First-principles data

| Formula | Space group | Case | Theory | Remark | Result | measured |
|---|---|---|---|---|---|---|
| ordered ZnTe<sub>0.25</sub>S<sub>0.75</sub> | P-43m, cubic | - | PBEsol | - | coefficient of linear expansion at 300 K averaged over the three principal axes 7.381 10⁻⁶/K; average Grüneisen parameter at 300 K 0.853; constant-pressure heat capacity (Cp) at 300 K 46.32 J/(mol K); entropy (298.15 K) 65.22 J/(mol K) | - |
| LaScAs<sub>2</sub> | P4/mmm, tetragonal | - | PBEsol | - | coefficient of linear expansion at 300 K averaged over the three principal axes 13.34 10⁻⁶/K; average Grüneisen parameter at 300 K 1.872; constant-pressure heat capacity (Cp) at 300 K 98.36 J/(mol K); entropy (298.15 K) 147.32 J/(mol K) | - |
| rock-salt BaTe | Fm-3m | - | PBEsol | - | coefficient of linear expansion at 300 K averaged over the three principal axes 14.83 10⁻⁶/K; average Grüneisen parameter at 300 K 1.464; constant-pressure heat capacity (Cp) at 300 K 50.18 J/(mol K); entropy (298.15 K) 100.24 J/(mol K) | standard entropy 99.6 J/(mol K) (298 K) |
| B1 AgBr | - | - | PET-OMAD-S (machine-learned potential) | - | coefficient of linear expansion at 300 K averaged over the three principal axes 27.19 10⁻⁶/K; average Grüneisen parameter at 300 K 2.302; constant-pressure heat capacity (Cp) at 300 K 52.00 J/(mol K); entropy (298.15 K) 105.78 J/(mol K) | linear thermal expansion coefficient 35 10⁻⁶/K (NaCl type), Grüneisen parameter 2.28 (derived from expansion, compressibility and heat capacity), heat capacity 52.38 J/(mol K) (cubic), standard entropy 107 J/(mol K) (cubic, 298 K) |
| HfZr<sub>2</sub>B<sub>6</sub> | R-3m, rhombohedral | - | PBEsol | - | coefficient of linear expansion at 300 K averaged over the three principal axes 4.663 10⁻⁶/K; average Grüneisen parameter at 300 K 1.341; constant-pressure heat capacity (Cp) at 300 K 144.63 J/(mol K); entropy (298.15 K) 111.24 J/(mol K) | - |
| L12 LaSn<sub>3</sub> | Pm-3m, cubic | - | PBEsol | - | coefficient of linear expansion at 300 K averaged over the three principal axes 17.23 10⁻⁶/K; average Grüneisen parameter at 300 K 2.073; constant-pressure heat capacity (Cp) at 300 K 102.88 J/(mol K); entropy (298.15 K) 191.60 J/(mol K) | linear thermal expansion coefficient 18.8 10⁻⁶/K (293 K) |
| HfSiS | P4/nmm, tetragonal | - | PET-OMAD-S (machine-learned potential) | - | coefficient of linear expansion at 300 K averaged over the three principal axes 7.724 10⁻⁶/K; average Grüneisen parameter at 300 K 1.395; constant-pressure heat capacity (Cp) at 300 K 66.93 J/(mol K); entropy (298.15 K) 77.04 J/(mol K) | - |
| rock-salt RbCl | Fm-3m | - | LDA | - | coefficient of linear expansion at 300 K averaged over the three principal axes 28.65 10⁻⁶/K; average Grüneisen parameter at 300 K 1.510; constant-pressure heat capacity (Cp) at 300 K 50.68 J/(mol K); entropy (298.15 K) 90.28 J/(mol K) | linear thermal expansion coefficient 36 10⁻⁶/K (300 K), Grüneisen parameter 1.57 (NaCl structure, 298 K, thermodynamic), heat capacity 51.6 J/(mol K) (rock salt, 298 K), standard entropy 95.9 J/(mol K) (298.15 K, evaluated compilation) |
| cubic BP | - | - | PET-OMAD-S (machine-learned potential) | - | coefficient of linear expansion at 300 K averaged over the three principal axes 2.849 10⁻⁶/K; average Grüneisen parameter at 300 K 0.628; constant-pressure heat capacity (Cp) at 300 K 30.26 J/(mol K); entropy (298.15 K) 21.36 J/(mol K) | linear thermal expansion coefficient 3.2 10⁻⁶/K (zinc blende, 300 K, single-crystal XRD plus neutron powder diffraction), heat capacity 29.6 J/(mol K) (cubic), standard entropy 6.4 cal/(mol K) (cubic, 298 K) |
| rock-salt LiCl | - | - | PBEsol | - | coefficient of linear expansion at 300 K averaged over the three principal axes 40.94 10⁻⁶/K; average Grüneisen parameter at 300 K 1.853; constant-pressure heat capacity (Cp) at 300 K 48.98 J/(mol K); entropy (298.15 K) 57.48 J/(mol K) | linear thermal expansion coefficient 43.8 10⁻⁶/K (293 K), Grüneisen parameter 1.54 (expansion), heat capacity 48 J/(mol K) (298.15 K, evaluated compilation), standard entropy 59.3 J/(mol K) (cubic, 298 K) |
| fcc Ca | Fm-3m, cubic | - | LDA | - | coefficient of linear expansion at 300 K averaged over the three principal axes 19.16 10⁻⁶/K; average Grüneisen parameter at 300 K 0.997; constant-pressure heat capacity (Cp) at 300 K 25.50 J/(mol K); entropy (298.15 K) 41.45 J/(mol K) | linear thermal expansion coefficient 22 10⁻⁶/K (α (A1), 273 to 373 K), Grüneisen parameter 1.09 (298 K, heat capacity taken from Debye model, expansion and bulk modulus), heat capacity 6.28 cal/(mol K) (α, 298.16 K), standard entropy 9.9 cal/(mol K) (α, 298 K) |
| cubic TaC | - | under 2.5 GPa | PBEsol | - | coefficient of linear expansion at 300 K averaged over the three principal axes 5.091 10⁻⁶/K; average Grüneisen parameter at 300 K 1.943; constant-pressure heat capacity (Cp) at 300 K 37.06 J/(mol K); entropy (298.15 K) 40.96 J/(mol K) | TaC (Fm-3m) at ambient pressure: heat capacity 8.76 cal/(mol K) (298.15 K, low-temperature calorimetry), standard entropy 10.11 cal/(mol K) (298 K); TaC (cubic, Fm-3m) at ambient pressure: linear thermal expansion coefficient 6.7 10⁻⁶/K |
| IrRhAl2 | P4/mmm | - | PET-OMAD-S (machine-learned potential) | - | coefficient of linear expansion at 300 K averaged over the three principal axes 8.821 10⁻⁶/K; average Grüneisen parameter at 300 K 1.982; constant-pressure heat capacity (Cp) at 300 K 90.60 J/(mol K); entropy (298.15 K) 105.00 J/(mol K) | - |
| Ir | - | - | PBEsol | - | coefficient of linear expansion at 300 K averaged over the three principal axes 6.068 10⁻⁶/K; average Grüneisen parameter at 300 K 2.462; constant-pressure heat capacity (Cp) at 300 K 24.87 J/(mol K); entropy (298.15 K) 35.02 J/(mol K) | linear thermal expansion coefficient 6.5 10⁻⁶/K (fcc, 293 to 373 K), Grüneisen parameter 1.97, heat capacity 24.9 J/(mol K) (fcc, 298 K), standard entropy 35.5 J/(mol K) (298.15 K, evaluated compilation) |
| CdS | Cmc2<sub>1</sub>, orthorhombic | - | PET-OMAD-S (machine-learned potential) | - | coefficient of linear expansion at 300 K averaged over the three principal axes 3.169 10⁻⁶/K; average Grüneisen parameter at 300 K 0.368; constant-pressure heat capacity (Cp) at 300 K 46.38 J/(mol K); entropy (298.15 K) 73.30 J/(mol K) | CdS (P63mc): Grüneisen parameter 0.61 (298 K), standard entropy 71.1 J/(mol K) (298 K); CdS (greenockite, P63mc): heat capacity 47.29 J/(mol K) (298 K); CdS (hexagonal, P63mc): linear thermal expansion coefficient 4 10⁻⁶/K (300 K) |
| C | Fd-3m | at 8 GPa | PBE | - | coefficient of linear expansion at 300 K averaged over the three principal axes 0.983 10⁻⁶/K; average Grüneisen parameter at 300 K 0.744; constant-pressure heat capacity (Cp) at 300 K 6.177 J/(mol K); entropy (298.15 K) 2.335 J/(mol K) | C (diamond, Fd-3m) at ambient pressure: linear thermal expansion coefficient 1 10⁻⁶/K (below 500 C), Grüneisen parameter 1.1 (derived from expansion, compressibility and heat capacity), heat capacity 6.1 J/(mol K) (298.15 K), standard entropy 2.377 J/(mol K) (298 K) |
| ordered Cs<sub>0.5</sub>Rb<sub>0.5</sub>H | P4/mmm, tetragonal | - | PBEsol | doubtful | coefficient of linear expansion at 300 K averaged over the three principal axes 39.50 10⁻⁶/K; average Grüneisen parameter at 300 K 1.143; constant-pressure heat capacity (Cp) at 300 K 41.68 J/(mol K); entropy (298.15 K) 69.06 J/(mol K) | - |
| BN | F-43m, cubic | - | PBEsol | - | coefficient of linear expansion at 300 K averaged over the three principal axes 1.650 10⁻⁶/K; average Grüneisen parameter at 300 K 0.834; constant-pressure heat capacity (Cp) at 300 K 16.216 J/(mol K); entropy (298.15 K) 6.616 J/(mol K) | linear thermal expansion coefficient 1.15 10⁻⁶/K (300 K, handbook value), heat capacity 16.28 J/(mol K) (cubic (zincblende), 300 K); BN (α, P63/mmc): standard entropy 3.67 cal/(mol K) (298 K) |
| face-centered cubic Li | - | - | PBEsol | - | coefficient of linear expansion at 300 K averaged over the three principal axes 36.59 10⁻⁶/K; constant-pressure heat capacity (Cp) at 300 K 23.44 J/(mol K); entropy (298.15 K) 26.26 J/(mol K) | Li (Im-3m): heat capacity 24.77 J/(mol K) (298.15 K), standard entropy 29.09 J/(mol K) (298 K); Li (bcc, Im-3m): linear thermal expansion coefficient 45 10⁻⁶/K (295 K) |
| rock-salt VC | - | - | PBEsol | - | coefficient of linear expansion at 300 K averaged over the three principal axes 6.594 10⁻⁶/K; average Grüneisen parameter at 300 K 1.942; constant-pressure heat capacity (Cp) at 300 K 35.72 J/(mol K); entropy (298.15 K) 29.20 J/(mol K) | linear thermal expansion coefficient 7.2 10⁻⁶/K (fcc), heat capacity 32.2 J/(mol K) (293 K), standard entropy 6.77 cal/(mol K) (298 K, nonstoichiometric compound) |
| Si | - | - | PET-OMAD-S (machine-learned potential) | - | coefficient of linear expansion at 300 K averaged over the three principal axes 2.043 10⁻⁶/K; average Grüneisen parameter at 300 K 0.324; constant-pressure heat capacity (Cp) at 300 K 20.11 J/(mol K); entropy (298.15 K) 20.10 J/(mol K) | linear thermal expansion coefficient 2.7 10⁻⁶/K (polycrystal, 298 K, polysilicon), Grüneisen parameter 0.45 (298 K), heat capacity 20 J/(mol K) (cubic, single crystal), standard entropy 18.7 J/(mol K) (298.2 K, heat capacity integration) |
| Ag | - | - | PET-OMAD-S (machine-learned potential) | - | coefficient of linear expansion at 300 K averaged over the three principal axes 17.01 10⁻⁶/K; average Grüneisen parameter at 300 K 2.367; constant-pressure heat capacity (Cp) at 300 K 25.12 J/(mol K); entropy (298.15 K) 40.64 J/(mol K) | linear thermal expansion coefficient 19.7 10⁻⁶/K (fcc, 293 to 313 K), Grüneisen parameter 2.4 (close-packed), heat capacity 25.3 J/(mol K) (bulk), standard entropy 42.55 J/(mol K) (native silver, 298 K) |
| K8Se3S | Pm-3m | - | PET-OMAD-S (machine-learned potential) | - | coefficient of linear expansion at 300 K averaged over the three principal axes 31.98 10⁻⁶/K; average Grüneisen parameter at 300 K 1.513; constant-pressure heat capacity (Cp) at 300 K 305.2 J/(mol K); entropy (298.15 K) 523.3 J/(mol K) | - |
| Ag<sub>3</sub>Pb | Pm-3m, cubic | - | PBEsol | - | coefficient of linear expansion at 300 K averaged over the three principal axes 24.34 10⁻⁶/K; average Grüneisen parameter at 300 K 2.977; constant-pressure heat capacity (Cp) at 300 K 105.56 J/(mol K); entropy (298.15 K) 201.52 J/(mol K) | - |